DFT results

r²SCAN run on Y5ZnS4 (I4/m) finished: 4d-projected local density of states at the Fermi level per eV per yttrium atom = 0.45, 3d-projected local density of states at the Fermi level per eV per zinc atom = 0.010, 3p-projected local density of states at the Fermi level per eV per sulfur atom = 0.066
r²SCAN run on Ca4AuInN2 (Amm2) finished: mean Bader atomic volume of calcium = 14.3 Å³, mean Bader atomic volume of gold = 35.2 Å³, mean Bader atomic volume of indium = 33.3 Å³, mean Bader atomic volume of nitrogen = 20.9 Å³
r²SCAN run on SrMgZnN2 (I4mm) finished: lowest zone-centre optic mode frequency (negative when imaginary) = -201.3 cm-1
r2SCAN+rVV10 run on CuAuAl2Te4 (Pmn21) finished: V_zz at the Cu nucleus = -1.17 ×10²¹ V/m², quadrupole asymmetry parameter for copper = 0.59, Cu quadrupolar coupling magnitude = 6.21 MHz, Cu NQR frequency ν_NQR (highest line) = 3.28 MHz, V_zz at the Al nucleus = 0.44 ×10²¹ V/m², quadrupole asymmetry parameter for aluminum = 0.60
HSE06 fit to orders run on rhombohedral BiFeO3 (R3c), transition: Néel finished: T_N^MF (HSE06, energy mapping) = 717 K, Weiss temperature θ from exchange constants fitted to HSE06 spin-configuration energies = -805 K, HSE06 spin-wave bandwidth from exchange constants fitted to magnetic orderings = 75 meV, spin-wave speed c from a spin model fitted to HSE06 energies of magnetic orderings = 26.2 km/s; vs measured: highest magnon energy 72.5 meV (at 5 K, by inelastic neutron scattering, on co-aligned single crystals)
Boltzmann equation in r2SCAN run on Cd2GeSiP4 (I-4) finished: fraction of the phonon thermal conductivity carried by interband tunneling at room temperature (r2SCAN BTE) = 0.00 %, κ_L,max/κ_L,min at room temperature (r2SCAN, BTE) = 1.08, lowest directional κ_L at room temperature (r2SCAN, phonon BTE) = 12.36 W/mK, mean ratio of phonon line width to phonon frequency at room temperature (DFT-BTE, r2SCAN) = 0.90 %, average lattice thermal conductivity at room temperature (r2SCAN) = 13.0 W/mK
r²SCAN run on Mn2CoGa (Imm2), temperature: 300 K (remark: metallic, and in good metals electrons carry most of the heat; the lattice part leaves out scattering by electrons, so may be too high) finished: lattice contribution to the thermal conductivity along a within one grain of size 100 nm = 13 W/mK, b-axis lattice thermal conductivity of a single 100 nm grain = 12 W/mK, intragranular κ_lat along the c axis (grain size 100 nm) = 9.9 W/mK
BEEF-vdW run on Sn3TeSe8 (R-3m) finished: formation energy = -0.2 eV/atom
r²SCAN run on K4V2O7 (C2/m) (remark: has imaginary modes; without LO-TO splitting) finished: highest-frequency Γ mode without LO–TO splitting = 916 cm-1
r²SCAN run on SrMgNi2In4 (Amm2) finished: V_zz at the Sr nucleus = 4.01 ×10²¹ V/m², quadrupole asymmetry parameter for strontium = 0.06, Sr quadrupolar coupling magnitude = 29.6 MHz, Sr NQR frequency ν_NQR (highest line) = 4.93 MHz, V_zz at the Mg nucleus = -1.27 ×10²¹ V/m², quadrupole asymmetry parameter for magnesium = 0.68
r2SCAN + SOC run on PbUO4 (Pbcm) finished: ratio of electrical conductivity to relaxation time at 900 K without doping = 0.0027 ×10¹⁸ per Ω m s
r²SCAN run on MgZrTi2 (P4mm) finished: formation energy = 0.0 eV/atom